{"compound": "Pr3InO", "space_group": "Pm-3m", "method": "PBEsol, quasi-harmonic to first order, at constant pressure, with the electrons' part, if any", "C_p at 300 K (PBEsol) [J/(mol K)]": 120.5}
{"compound": "B2 rhodium aluminide (RhAl)", "system": "at 6 GPa", "method": "GGA-PBEsol", "average linear CTE at 300 K [×10⁻⁶ K⁻¹]": 7.422, "Grüneisen coefficient at a temperature of 300 K": 1.864, "constant-pressure heat capacity at 300 K [J/(mol K)]": 44.74, "entropy at 298.15 K [J/(mol K)]": 47.86}
{"compound": "Ga8RhTi2", "space_group": "P4/mmm", "method": "r2SCAN, harmonic", "upper edge divided by lower edge of the lowest-frequency gap in the r2SCAN phonon spectrum (set to 1 without a gap)": 1, "zero-point vibrational energy (ZPVE) from the r2SCAN meta-GGA [meV atom⁻¹]": 28.7, "phonon entropy at 298 K calculated with r2SCAN [J/(mol K)]": 384}
{"compound": "molybdenum nickel boride (Mo2NiB2)", "space_group": "Immm", "method": "PBEsol, quasi-harmonic to first order, at constant pressure, with the electrons' part, if any", "C_p at 300 K (PBEsol) [J/(mol K)]": 98.5}
{"compound": "In2Li3", "space_group": "R-3m", "method": "GGA-PBEsol", "entropy at 298.15 K [J/(mol K)]": 160.05}
{"compound": "P3V5", "space_group": "P63/mcm", "method": "PBEsol, quasi-harmonic to first order, at constant pressure, with the electrons' part, if any", "C_p at 300 K (PBEsol) [J/(mol K)]": 177.6}
{"compound": "C2HfTa", "space_group": "P4/mmm", "method": "PET-OMAD-S (machine-learned potential)", "lowest ω_opt(Γ) (< 0 if imaginary) [1/cm]": 152.3, "average linear CTE at 300 K [×10⁻⁶ K⁻¹]": 6.135, "in-plane (⊥ c) coefficient of linear thermal expansion at 300 K [×10⁻⁶ K⁻¹]": 6.257, "linear thermal expansion coefficient parallel to the c axis at 300 K [×10⁻⁶ K⁻¹]": 5.892, "Grüneisen coefficient at a temperature of 300 K": 1.834, "constant-pressure heat capacity at 300 K [J/(mol K)]": 75.16, "experimental value": "C2HfTa (alloy, Fm-3m): linear thermal expansion coefficient 7.41 10⁻⁶/K (95.7% dense, 298 to 2273 K)"}
{"compound": "AgBr4Na3", "space_group": "Pm-3m", "system": "element: Ag", "method": "r2SCAN+rVV10, harmonic", "upper edge divided by lower edge of the lowest-frequency gap in the r2SCAN phonon spectrum (set to 1 without a gap)": 1.13, "zero-point vibrational energy (ZPVE) from the r2SCAN meta-GGA [meV atom⁻¹]": 20.4, "phonon entropy at 298 K calculated with r2SCAN [J/(mol K)]": 352.8, "Ag phonon band center from r2SCAN [1/cm]": 58, "⟨F⟩_Ag (r²SCAN) [N/m]": 24, "RMS displacement of Ag along one axis at 0 K (r2SCAN) [angstrom]": 0.0558}
{"compound": "sodium titanium disulfide (NaTiS2)", "space_group": "R-3m", "method": "PET-OMAD-S (machine-learned potential)", "lowest ω_opt(Γ) (< 0 if imaginary) [1/cm]": 151.8, "average linear CTE at 300 K [×10⁻⁶ K⁻¹]": 15.59, "in-plane (⊥ c) coefficient of linear thermal expansion at 300 K [×10⁻⁶ K⁻¹]": 17.47, "linear thermal expansion coefficient parallel to the c axis at 300 K [×10⁻⁶ K⁻¹]": 11.83, "Grüneisen coefficient at a temperature of 300 K": 1.382, "constant-pressure heat capacity at 300 K [J/(mol K)]": 92.48}
{"compound": "NaCl-type potassium iodide (KI)", "method": "GGA-PBEsol", "average linear CTE at 300 K [×10⁻⁶ K⁻¹]": 41.53, "Grüneisen coefficient at a temperature of 300 K": 1.604, "constant-pressure heat capacity at 300 K [J/(mol K)]": 52.22, "entropy at 298.15 K [J/(mol K)]": 106.84, "experimental value": "linear thermal expansion coefficient 40 10⁻⁶/K (300 K), Grüneisen parameter 1.539 (rock salt, single crystal, 298 K, ultrasonic pulse), heat capacity 52.93 J/(mol K) (298 K), standard entropy 106.3 J/(mol K) (cubic, 298 K)"}
{"compound": "wurtzite boron phosphide (BP)", "method": "PET-OMAD-S (machine-learned potential)", "average linear CTE at 300 K [×10⁻⁶ K⁻¹]": 2.397, "Grüneisen coefficient at a temperature of 300 K": 0.540, "constant-pressure heat capacity at 300 K [J/(mol K)]": 30.22, "entropy at 298.15 K [J/(mol K)]": 21.70, "experimental value": "BP (F-43m): heat capacity 29.6 J/(mol K) (300 K); BP (cubic, F-43m): standard entropy 6.4 cal/(mol K) (298 K); BP (zincblende, F-43m): linear thermal expansion coefficient 2.94 10⁻⁶/K"}
{"compound": "silicon (Si)", "system": "at 2 GPa", "method": "GGA-PBEsol", "Grüneisen coefficient at a temperature of 300 K": 0.297, "constant-pressure heat capacity at 300 K [J/(mol K)]": 19.79, "entropy at 298.15 K [J/(mol K)]": 19.50, "experimental value": "Si (Fd-3m) at ambient pressure: Grüneisen parameter 0.44 (single crystal, 300 K), heat capacity 20 J/(mol K) (300 K); Si (diamond, Fd-3m) at ambient pressure: standard entropy 19 J/(mol K) (298 K)"}
{"compound": "potassium tritelluride (K2Te3)", "space_group": "Pnma", "method": "self-consistent phonons (a learned potential corrected by r2SCAN+rVV10, on DFT's structure as the potential relaxed it when warm)", "temperature above which the structure is dynamically stable by SCPH with a machine-learning potential corrected to r2SCAN [K]": 0.0, "static ω of the softest cell-doubling phonon (T = 300 K, SCPH, r²SCAN-corrected ML potential) [1/cm]": 14, "static frequency of the lowest Γ-point optical phonon at 300 K from SCPH with an r2SCAN-corrected potential [1/cm]": 29, "lowest static phonon frequency in the supercell at 300 K (SCPH, r2SCAN-corrected potential) [1/cm]": 14, "vibrational entropy at 300 K from SCPH with an r2SCAN-corrected machine-learning potential [J/(mol K)]": 245.5, "SCPH phonon free energy at 300 K using a machine-learned potential corrected to r2SCAN [meV atom⁻¹]": -74.2}
{"compound": "C3Li2N6Zr", "space_group": "R-3c", "method": "PBEsol, harmonic", "edge ratio ν_high/ν_low of the lowest-frequency vibrational band gap calculated with PBEsol (1 if no gap opens)": 1.09, "PBEsol zero-point energy [meV atom⁻¹]": 101.8, "vibrational contribution to the entropy at T = 298 K from DFT-PBEsol [J/(mol K)]": 222}
{"compound": "GeLaPd", "space_group": "Imm2", "method": "a learned potential, quasi-harmonic to first order, at constant pressure, on a structure that the potential relaxed and DFT didn't", "constant-pressure heat capacity at 300 K from a machine-learning potential [J/(mol K)]": 73.5}
{"compound": "rock-salt rubidium bromide (RbBr)", "method": "GGA-PBE", "average linear CTE at 300 K [×10⁻⁶ K⁻¹]": 43.97, "Grüneisen coefficient at a temperature of 300 K": 1.653, "constant-pressure heat capacity at 300 K [J/(mol K)]": 52.70, "entropy at 298.15 K [J/(mol K)]": 111.50, "experimental value": "linear thermal expansion coefficient 36.98 10⁻⁶/K (rock-salt, single crystal, 270 K, interferometry), Grüneisen parameter 1.37 (298.15 K, thermodynamic), heat capacity 52.84 J/(mol K) (298 K), standard entropy 108.2 J/(mol K) (B1, 298 K)"}